Simulation summary

crystal & symmetry & system & method & remark & volume [Å³ per atom] & lab value \\
\hline
Cs$_2$F$_6$Se & P$\bar{3}$m1, No. 164 & - & r2SCAN & - & 19.0 & - \\
Br$_2$Ca$_2$O$_5$Ti$_2$ & I4/mmm, No. 139 & - & r2SCAN+rVV10 & - & 16.7 & - \\
STeZn$_2$ & R3m, No. 160 & - & Stillinger-Weber (force field) & - & 24.1 & - \\
Y$_4$SnSb$_3$ (yttrium tin antimonide) & Pm$\bar{3}$m, No. 221 & - & r2SCAN+rVV10 & - & 29.6 & - \\
CNb$_2$Si & P6$_3$/mmc, No. 194 & - & OFR2 & - & 13.8 & - \\
Br$_4$Cs$_4$FrH & I4/m, No. 87 & +3% uniaxial strain along [100] & PET-MAD-S 1.6 (machine-learned potential) & - & 47.6 & - \\
ScAlN2 & Pmc21 & - & LDA & - & 11.3 & - \\
CoSeTe & P3m1, No. 156 & - & r2SCAN+rVV10 & - & 20.1 & - \\
h-lutetium manganite & P6$_3$cm, No. 185 & - & r2SCAN+U & - & 12.0 & volume = 12.04 Å³/atom (diffraction) \\
Sr$_2$IrO$_4$ (distrontium iridium tetroxide) & I4/mmm, No. 139 & - & BEEF-vdW & - & 14.5 & Sr2IrO4 (I41/acd): volume = 13.89 Å³/atom (diffraction) \\
GaSnON & Pca21 & - & r2SCAN+rVV10 & - & 15.6 & - \\
DyFe4Si2 & Pnnm & - & r2SCAN & - & 14.2 & - \\
Ta-Mo-Zn compound Ta$_6$Mo$_5$Zn & Immm, No. 71 & - & r2SCAN & - & 16.6 & - \\
V0.5Hf0.5B2 & P6/mmm & random alloy & r2SCAN & - & 8.9 & - \\
Sc-Rh-Ga compound Sc$_2$Rh$_3$Ga$_2$ & C2/m, No. 12 & - & r2SCAN & - & 16.1 & - \\
Cr-Ni compound CrNi$_8$ & I4/mmm, No. 139 & - & r2SCAN & - & 10.7 & - \\
HfV$_3$N$_4$ (hafnium vanadium nitride) & Pmm2, No. 25 & - & PBEsol & - & 9.1 & - \\
InGaP$_2$ (indium gallium phosphide) & P3m1, No. 156 & at 1 GPa & PBEsol & - & 22.4 & - \\
SrZrN$_2$ (strontium zirconium nitride) & R$\bar{3}$m, No. 166 & - & r2SCAN & - & 14.6 & - \\
Ba-Pt-Au compound BaPtAu$_4$ & Cmmm, No. 65 & at 4 GPa & SCAN+rVV10 & - & 20.1 & - \\
Cd$_3$MgSe$_2$Te$_2$ & Amm2, No. 38 & - & PET-MAD-S 1.6 (machine-learned potential) & - & 31.4 & - \\
Mo$_2$H (molybdenum hydride) & C2/m, No. 12 & - & N12 & - & 11.1 & - \\
Ba3MgNb2O9 & P-3m1 & - & r2SCANh & - & 13.6 & volume = 13.64 Å³/atom (diffraction) \\
UIr2Ge2 & I4/mmm & +2% biaxial strain in the (001) plane & r2SCAN & not the ground state & 18.2 & - \\